Calculated properties

Compound	Symmetry	Case	Theory	Remark	Result	experimental value
K$_2$MgCdSb$_2$	P$\bar{4}$m2, no. 115	-	HSE06 hybrid DFT	-	theoretical band gap 1.08 eV	-
COS	R3m, no. 160	P = 1.5 GPa	HSE06+D3	without LO-TO splitting	top optical phonon 2097 cm-1	COS (R3m): highest zone-centre phonon 2004 cm⁻¹ (film, 65 K, infrared transmission at normal incidence)
CaRuPtSi$_2$	I$\bar{4}$m2, no. 119	-	r2SCAN meta-GGA	-	bulk modulus 138 GPa	-
SrCuScSe2S	Cmcm	-	r2SCAN with spin–orbit coupling	The undoped crystal's own electrons and holes change the coefficient by 10 μV/K or more up to 10¹⁸ per cm³ at 900 K, and the second set's often at heavier doping and lower temperature too. Those values hang on the gap, and on giving electrons and holes the same relaxation time. r2SCAN usually makes a gap too narrow. HSE06 gives these bands a gap of 1.57 eV	undoped carriers of each sign (600 K) 5.3e+15 per cm³; undoped carriers of each sign (900 K) 2.5e+17 per cm³	-
Sr$_8$Al$_7$	P2$_1$3, no. 198	(110) slab, top layer Sr, then Sr (out of SrAl), Sr, Al (out of SrAl) and 2 Al	r2SCAN meta-GGA	-	surface energy 0.65 J/m2	-
MgScCo$_3$Ni	R3m, no. 160	-	PET-OMat-S (machine-learned potential)	-	volume 13.4 Å³/atom	-
cubic TiAl$_3$	-	sheared by +1.5% between the [110] and [001] axes	DFT (PBEsol)	-	lowest optical phonon at the zone centre (negative if imaginary) 261.0 cm⁻¹	-
CdIn$_4$P$_4$Se	R3m, no. 160	H interstitial	HSE06 hybrid DFT	-	transition level above valence band (+1/0) 1.25 eV; transition level below conduction band (+1/0) 0.00 eV	-
Ge$_3$AsP$_2$	C2/m, no. 12	conduction electrons	HSE06 with spin–orbit coupling	-	Seebeck coefficient at 600 K (doping 1e+18 per cm³) -634 μV/K; Seebeck coefficient at 600 K (doping 1e+19 per cm³) -439 μV/K; Seebeck coefficient at 600 K (doping 1e+20 per cm³) -261 μV/K	-
FeNi$_{15}$Cu$_4$	P4/mmm, no. 123	-	r2SCAN meta-GGA	-	magnetisation 0.66 T; spin polarisation at Fermi level -61 %	-
Mn$_4$Pd$_4$BiSb$_3$	P$\bar{4}$3m, no. 215	-	PBEsol+DMFT	-	largest lasting moment of a d shell in the paramagnet 3.995 μB; largest instantaneous moment of a d shell 4.080 μB	-
C$_{10}$H$_8$F$_2$O$_2$	P$\bar{1}$, no. 2	-	r2SCAN+rVV10	-	bulk over shear modulus 2.12; longitudinal sound speed 3.76 km/s; transverse sound speed 2.02 km/s; mean sound speed 2.26 km/s; Debye temperature 327 K; minimum lattice thermal conductivity 1.0 W/(m K)	-
Zr3NiPtAuAl3	P-6	-	r2SCAN meta-GGA	-	unscreened plasma energy of free electrons 2.63 eV; least unscreened plasma energy over polarisations 1.67 eV; lowest plasmon 16.17 eV; sunlight absorbed by an opaque piece 42 %; daylight through a 10 nm film 21 %; width of hyperbolic range 0.00 eV	-
C3H2AgN3O2	P21/c	-	r2SCAN+rVV10	-	exfoliation energy 28.2 meV/Å²; exfoliation energy 27 meV/atom; layer ionisation energy 6.46 eV; layer electron affinity 4.79 eV	-
Pd$_2$Si(0001) (P$\bar{6}$2m)/In(101) (I4/mmm) junction	-	-	r2SCAN+rVV10	-	work of separation 2.03 J/m²; shortest distance across 2.67 Å; contact potential 0.689 eV	-
ScTiAl	P6$_3$/mmc, no. 194	-	r2SCAN meta-GGA	-	unscreened plasma energy of free electrons 2.16 eV; least unscreened plasma energy over polarisations 2.05 eV; lowest plasmon 14.74 eV; plasmonic quality −ε1/ε2 at 633 nm 0.08; sunlight absorbed by an opaque piece 44 %; daylight through a 10 nm film 25 %	-
MnPd$_3$Ge$_2$	Pnma, no. 62	-	r2SCAN meta-GGA	metallic, and in good metals electrons carry most of the heat	bulk over shear modulus 2.83; longitudinal sound speed 4.67 km/s; transverse sound speed 2.29 km/s; mean sound speed 2.57 km/s; Debye temperature 310 K; minimum lattice thermal conductivity 0.84 W/(m K)	-
Ta$_3$CAs	Cmcm, no. 63	-	r2SCAN meta-GGA	-	electrons per atom (filled shells, As 4p) 3.6; band centre from the Fermi level (filled shells, As 4p) -5.37 eV	-
C$_{18}$H$_{14}$N$_2$	C2/c, no. 15	-	r2SCAN+rVV10	-	energy above hull 217 meV/atom; cohesive energy 5.27 eV/atom; density 1.33 g/cm³	-
MgZnCo$_4$S$_8$	F$\bar{4}$3m, no. 216	neutral missing S atom (next to 3 Co and 1 Mg), 28 atoms per supercell	r2SCAN+rVV10	-	theoretical widest gap near the Fermi level 0.630 eV; theoretical gap between filled and empty levels 0.630 eV	-
VRu$_2$Cd	Fm$\bar{3}$m, no. 225	P = 10 GPa	PET-MAD-S 1.6 (machine-learned potential)	-	lowest optical phonon at the zone centre (negative if imaginary) 174.5 cm⁻¹	-
Ga$_4$As$_3$P	P$\bar{4}$3m, no. 215	substitutional Mg on the Ga site, in the growth limit that most favours this defect	r2SCAN with HSE06 band edges	-	formation energy with Fermi level at valence band top (charge 0) 1.13 eV; formation energy with Fermi level at valence band top (charge -1) 1.16 eV	-
MgPt2Al	P4/mmm	(110) surface, 4.1 Å film	DFT (PBEsol)	-	density of states within about 0.2 eV of the Fermi level 0.453 states/eV per atom	-
antiperovskite Y$_3$InC	-	-	r2SCAN meta-GGA	-	electrons per atom (filled shells, Y 4d) 1.9; electrons per atom (filled shells, In 5s) 1.2; band centre from the Fermi level (filled shells, In 5s) -5.30 eV; electrons per atom (filled shells, In 5p) 2.7; band centre from the Fermi level (filled shells, In 5p) -1.16 eV; electrons per atom (filled shells, C 2p) 3.4	-